Calculated properties

Crystal & Symmetry & System & Functional & Remark & Result & observed \\
\hline
β-FeSO$_{4}$(110) & - & O termination above O, from the bulk band edges & r2SCAN+U & - & surface electron affinity (EA) 3.6 eV & - \\
rhombohedral YCu$_{3}$S$_{3}$ & R$\bar{3}$ & - & r2SCAN & - & conduction-band Fröhlich electron–phonon coupling constant 0.900; electron polaron stabilization energy 31 meV; electron polaron effective mass 0.92 m0; Fröhlich α (holes) 0.769; h⁺ polaron binding energy 26 meV; h⁺ polaron eff. mass 0.74 m0 & - \\
C14H12O8S4 & P-1 & - & r2SCAN+rVV10 & - & 45 component of the elastic stiffness tensor in Voigt notation 3.5 GPa; 46 component of the elastic stiffness tensor in Voigt notation -3.7 GPa; 56 component of the elastic stiffness tensor in Voigt notation -3.4 GPa & - \\
LiFePO4 & Pnma & - & optB86b-vdW & in its own antiferromagnetic order & magnetization M 0.0 Bohr magnetons per atom & saturation moment per atom 0.6286 μB (orthorhombic olivine, single crystal, in a saturating field, 5 K, pulsed-field magnetization) \\
orthorhombic RaTa$_{2}$O$_{6}$ & Pbam & - & r2SCAN & - & energy spacing of the two uppermost valence bands 0.00 eV & - \\
FeNb5O14 & C2/m & - & r2SCAN & - & magnetization M 0.0 Bohr magnetons per atom & - \\
monoclinic Co$_{2}$Pt & Cm & - & r2SCAN & - & mean Bader effective charge Q$_{B}$ of Co 0.31 e; mean Bader effective charge Q$_{B}$ of Pt -0.62 e & - \\
rhombohedral Mo$_{4}$Pt & R$\bar{3}$m & - & HSE06 & - & ΔE$_{f}$ 0.0 eV atom⁻¹ & - \\
C14H8N2O6U & P-1 & - & r2SCAN+rVV10 & - & average electron effective mass 22.00 m0 & - \\
orthorhombic La$_{2}$NiRhSi$_{4}$ & Amm2 & - & r2SCAN & metallic, and in good metals electrons carry most of the heat & ratio of bulk modulus to shear modulus 1.90; longitudinal sound velocity 5.55 km/s; shear sound velocity 3.09 km/s; Debye velocity 3.44 km/s; Debye temperature (Θ$_{D}$) 386 K; κ$_{L}$,min 0.93 W/(m·K) & - \\
RbAg2ThCl8 & P-1 & - & r2SCAN+rVV10 & - & E$_{hull}$ 105 meV atom⁻¹; cohesive energy E$_{c}$ 3.66 eV atom⁻¹; ρ 3.95 g/cm³; ΔH$_{f}$ (incl. SOC) -1.656 eV atom⁻¹ & - \\
orthorhombic Ba$_{2}$Au$_{2}$Sn & Immm & (100) in-plane biaxial strain of +3% & mBEEF & - & N(E) within ~0.2 eV of E$_{F}$ 0.314 states/eV per atom & - \\
orthorhombic Ca$_{3}$IrCu & Pmmn & - & r2SCAN & - & minimum Ir–Cu interatomic distance 2.44 angstrom; minimum Ca–Ir interatomic distance 2.92 angstrom & - \\
La3YO6 & R-3 & F on O's site, site 18f at 0.03 0.21 0.41 & r2SCAN with HSE06 band edges & - & charge-state transition level (0/+1) referenced to the VBM 4.95 eV; charge-state transition level (0/+1) under the CBM 0.44 eV; charge-state transition level (−1/0) referenced to the VBM 5.12 eV; charge-state transition level (−1/0) under the CBM 0.27 eV & - \\
hexagonal SrCdAsH & P6$_{3}$mc & - & r2SCAN & without LO-TO splitting & ω$_{max}$(Γ) 1275 cm-1 & - \\
InGaO3 & P61 & -3% uniaxial strain along [0001], other dimensions held & HSEsol & - & calculated direct band gap 3.602 eV & unstrained InGaO3 (β-Ga2O3 type, C2/m): band gap 3.3 eV (approximate) \\
hexagonal Y$_{3}$NiGa$_{5}$ & P$\bar{6}$2m & - & r2SCAN & - & Re(ε) at 633 nm 2.3; imaginary part of the dielectric function at 633 nm 27 & - \\
Li6CuB4O10 & P-1 & - & r2SCAN+U & - & Curie-Weiss temperature θ$_{CW}$ -1.6 K & - \\
tetragonal La$_{2}$Pt$_{2}$O$_{5}$ & P4$_{2}$/m & at T = 600 K & r2SCAN & - & phonon thermal conductivity along the a axis 3.4 W/(m·K); κ$_{L}$,b 3.4 W/(m·K); c-axis phonon thermal conductivity k$_{ph}$ 5.6 W/(m·K) & - \\
monoclinic SnONH & C2/m & - & r2SCAN+rVV10 & - & mean linear thermal expansion coefficient at 300 K within the full quasi-harmonic approximation (r2SCAN) 7.1 ×10⁻⁶ K⁻¹; percentage of the positive CTE contribution offset by negative-Grüneisen modes at 300 K (r2SCAN) 3 %; lowest linear thermal expansion coefficient in any direction at 300 K (r2SCAN) 4.3 ×10⁻⁶ K⁻¹; maximum coefficient of linear thermal expansion in any direction at 300 K (r2SCAN) 11.4 ×10⁻⁶ K⁻¹ & - \\
rhombohedral Na$_{2}$BaV$_{2}$O$_{7}$ & R32 & - & r2SCAN & - & energy spacing of the two uppermost valence bands 0.02 eV & - \\
rhombohedral Ge$_{2}$TeSe & R3m & H$_{i}$, in the growth limit that most favours this defect & r2SCAN+rVV10 with HSE06 band edges & - & formation energy (charge +1, Fermi level at VBM) 1.48 eV; formation energy (charge 0, Fermi level at VBM) 0.89 eV; formation energy (charge -1, Fermi level at VBM) 0.91 eV & - \\
tetragonal CuO & I4/m & - & r2SCAN+U & - & minimum Cu–O interatomic distance 1.95 angstrom & - \\
monoclinic CaNbSi$_{2}$O$_{7}$ & C2 & - & r2SCAN & - & electron effective mass at 16° from the normal to the ab plane 4.6 m0; electron effective mass along a direction 16° from [100] 7.2 m0; effective electron mass in the b direction 7.5 m0 & - \\
triclinic C$_{8}$H$_{6}$BrIN$_{2}$O$_{3}$ & P$\bar{1}$ & - & r2SCAN+rVV10 & - & bulk modulus B 15 GPa & - \\
Li2VF6 & R-3 & (0001) surface & r2SCAN+rVV10 & - & surface ionisation energy I at the semilocal level 7.48 eV; surface electron affinity E$_{ea}$ calculated with a semilocal XC functional 6.60 eV & - \\
monoclinic Sr$_{7}$LaPt$_{2}$(11$\bar{1}$) & C2 & - & r2SCAN & - & surface energy per unit area 0.5 J/m2 & - \\
rhombohedral KAsF$_{6}$ & R$\bar{3}$ & [0001] axis strained uniaxially by +1.5% & PET-OMat-S (machine-learned potential) & - & strain energy 0.275 meV atom⁻¹; uniaxial stress σ (positive in tension) 0.373 GPa & - \\
Y4RuCd & F-43m & - & r2SCAN & - & volume 26 Å³/atom & - \\
tetragonal Sc$_{2}$Mg$_{3}$Zr & P4/mmm & - & r2SCAN & - & plasma energy 2.67 eV; root mean square (RMS) electron velocity on the Fermi surface 2.85 ×10⁵ m/s; ρλ 21.9 ×10⁻¹⁶ Ω m²; min. plasma freq. 2.19 eV; maximum plasma energy ħω_p 2.88 eV; resistivity scaling figure of merit ρλ for the best axis 20.0 ×10⁻¹⁶ Ω m² & - \\
monoclinic Rb$_{2}$HoYS$_{4}$ & P2/m & - & r2SCAN+rVV10 & 4f levels left out & E$_{hull}$ 0.0 meV atom⁻¹; ρ 4.29 g/cm³ & - \\
monoclinic Rb$_{2}$Ag$_{2}$NpTe$_{4}$ & C2/m & - & r2SCAN+rVV10 & - & calculated E$_{g}$ 0.4 eV & - \\